Computed values

* O8Ra6Th (Fm-3m, No. 225): r2SCAN electron effective mass 0.50 m0
* AlGa3P4 (Cm, No. 8): LDA ΔHf -0.47 eV per atom
* CaLu2O4 (Fd-3m, No. 227): a hybrid's calculation of manganese's light (HSE06 ΔSCF on r2SCAN+U's structure, scaled to measurement) Mn²⁺ emission energy 2.53 eV
* AgLuMg2 (F-43m, No. 216): optPBE-vdW ΔHf -0.13 eV per atom
* As2O2Cl6 (P21/c): r2SCAN+rVV10 second-order elastic constant C46 -0.4 GPa
* Ag3Al2Ba (Cmcm, No. 63): r2SCAN width of the photon-energy range with hyperbolic dispersion 0.00 eV, average interband ε₂ between 800 and 2500 nm 34
* CaGa2TiO6 (R3): AM05 (remark: doubtful) directional harmonic mean hole mass ⟨1/mh*⟩⁻¹ 3.036 m0
* SrCrO3 (P4/mbm): r2SCAN+U electron effective mass 13.00 m0
* Ca2PdZn4Ga3 (P-4m2): r2SCAN mean atomic volume 18.8 Å3/atom
* CuHfNi2 (P4/mmm, No. 123): MACE-MPA-0 (machine-learned potential) lowest ω_opt(Γ) (< 0 if imaginary) 111.4 1/cm
* GaGeMg2 (P21/m, No. 11): r2SCAN plasma frequency 4.91 eV, root-mean-square Fermi velocity 9.85 ×10⁵ m/s, ρλ 20.9 ×10⁻¹⁶ Ω m², minimum plasma frequency 3.84 eV, maximum plasma frequency 5.86 eV, ρλ along the most favorable axis 15.7 ×10⁻¹⁶ Ω m²
* CaLaMnO6Sn (P1, No. 1): r2SCAN+U and HSE06 (remark: signs depend on the cell's orientation) piezoelectric stress coefficient e21 0.01 C m⁻², piezoelectric stress coefficient e22 0.02 C m⁻², piezoelectric stress coefficient e23 -0.02 C m⁻², piezoelectric stress coefficient e24 0.00 C m⁻², piezoelectric stress coefficient e25 -0.11 C m⁻², piezoelectric stress coefficient e26 0.06 C m⁻²
* In4S5Sc2Te3 (Pm, No. 6): PET-OMAD-S (machine-learned potential) (remark: doubtful: it includes the strain energy of another functional's geometry) ΔHf -0.81 eV per atom
* Cr3O12SrTi4 (Im-3, No. 204): r2SCAN+U hull distance 38 meV atom⁻¹, calculated density 4.91 g/cm³
* CdCu2S3SnTe (Cm, No. 8): PET-OMat-S (machine-learned potential) polycrystalline shear wave velocity 2.072 km s⁻¹, θD^el 240.4 K
* Cd2As2O7 (P-1), on the lattice of Mg2As2O7: PBE0-1/3 E_onset (α = 10 μm⁻¹) 6.615 eV, reflectance at 589 nm 7.649 %, index of refraction at 589 nm 1.765, extinction coefficient κ (λ = 589 nm) 0.000, index of refraction at 193 nm 2.032, extinction coefficient κ (λ = 193 nm) 0.131